Computed values

At the r2SCAN level, paired Ge-on-Si and Si-on-Ge antisites in Ni<sub>8</sub>GeSi<sub>7</sub> (space group P-1) (charge: 0) shows a defect formation energy E<sub>form</sub> of a closely spaced antisite pair of 0.00 eV.

According to PET-OMat-S (machine-learned potential), bromine incorporated on the sulfur sublattice (site 1 of 2) in Pb<sub>7</sub>S<sub>3</sub>Se<sub>4</sub> (space group C2/m) (1 out of 9) has a ΔE<sub>sub</sub> of -0.44 eV.

According to r2SCAN, Mg<sub>2</sub>Pd<sub>5</sub>Sb<sub>2</sub> (space group P4/mmm) has a first-neighbor distance r(Pd–Sb) of 2.59 Å, a first-neighbor distance r(Mg–Pd) of 2.78 Å, a Pd–Pd nearest-neighbor distance of 2.78 Å and a first-neighbor distance r(Mg–Sb) of 3.30 Å.

At the HSE06 level, a chemically disordered alloy of CaSr<sub>3</sub>IrO<sub>6</sub> (space group R-3c) shows a calculated electronic band gap of 1.37 eV.

According to r2SCAN+rVV10, Pt<sub>2</sub>IrS<sub>6</sub> (space group C2/m) has a 5d-projected electron count per Pt site in the occupied bands of 8.2, an occupied Pt 5d band centre relative to E<sub>F</sub> of -4.10 eV, a 5d-projected electron count per Ir site in the occupied bands of 7.4, an occupied Ir 5d band centre relative to E<sub>F</sub> of -2.76 eV, a 3p-projected electron count per S site in the occupied bands of 4.4 and an occupied S 3p band centre relative to E<sub>F</sub> of -3.49 eV.

At the r2SCAN level, Zr<sub>2</sub>CoH<sub>5</sub> (space group P4/ncc) shows a 4d-projected electron count per Zr site in the occupied bands of 3.2, an occupied Zr 4d band centre relative to E<sub>F</sub> of -3.32 eV, a 3d-projected electron count per Co site in the occupied bands of 7.9, an occupied Co 3d band centre relative to E<sub>F</sub> of -2.29 eV, a 1s-projected electron count per H site in the occupied bands of 1.1 and an occupied H 1s band centre relative to E<sub>F</sub> of -6.66 eV.

At the PBEsol+D3(BJ) level, MgAgCl3 (space group R-3) (+4.5% biaxial strain in the (0001) plane, other dimensions held) shows an average in-plane stress (tensile positive) of 4.487 GPa.

At the r2SCAN level, Hf5In3 (space group P4/mmm) shows an average Bader charge of Hf of 0.58 e and an average Bader charge of In of -0.84 e.

At the PBEsol level, D03 Fe<sub>3</sub>Ge shows an enthalpy of formation of -0.15 eV per atom.

According to r2SCAN+rVV10, Mg3Se2S (space group Cc) has an E above hull of 39 meV/atom, a cohesion energy of 3.83 eV per atom and a crystallographic density D<sub>x</sub> of 2.93 g cm⁻³.

According to r2SCAN, B-type Y<sub>2</sub>O<sub>3</sub> (+1.5% [100] uniaxial strain) (remark: without LO-TO splitting) has a maximum zone-center phonon frequency (no LO-TO splitting) of 608 1/cm. Measurements on unstrained Y2O3 (Ia-3) find a highest zone-centre phonon of 592 cm⁻¹ (powder, Raman).

At the r2SCAN level, Li<sub>3</sub>PuSb<sub>2</sub> (space group P-3m1) shows a 6d-projected electron count per Pu site in the occupied bands of 2.2, a 5f-projected electron count per Pu site in the occupied bands of 5.3, an occupied Pu 5f band centre relative to E<sub>F</sub> of -1.32 eV, a 5s-projected electron count per Sb site in the occupied bands of 1.5, an occupied Sb 5s band centre relative to E<sub>F</sub> of -9.14 eV and a 5p-projected electron count per Sb site in the occupied bands of 4.2.

At the r2SCAN+rVV10 level, Si<sub>0.55</sub>La<sub>0.36</sub>Mg<sub>0.09</sub>O<sub>x</sub> glass (remark: a learned potential made the glass) shows a mass density ρ<sub>m</sub> of 4.13 g cm⁻³.

At the HSE06 level, a neutral tantalum-on-tellurium antisite defect (next to 3 Cu and 1 Ta) in Cu<sub>6</sub>TaVTe<sub>8</sub> (space group P-4m2) (32-atom simulation cell, with respect to the elemental phases) (remark: doubtful: it includes the strain energy of another functional's geometry) shows a formation energy of 5.65 eV.

According to r2SCAN+rVV10, Ta<sub>2</sub>O<sub>5</sub> (space group C2/m) has an n-type DOS effective mass of 0.92 m0, an effective density of states for electrons at T = 300 K of 2.2e+19 cm^-3, a spacing of the two lowest CBs of 0.02 eV, an effective hole mass of 2.4 m0, a density-of-states mass m<sub>d</sub>* for holes of 4.7 m0 and a 300 K effective density of valence-band states N<sub>V</sub> of 2.6e+20 cm^-3.

According to r2SCAN, Sc4Au5Al (space group P4/mmm) has a crystallographic density D<sub>x</sub> of 10.6 g cm⁻³.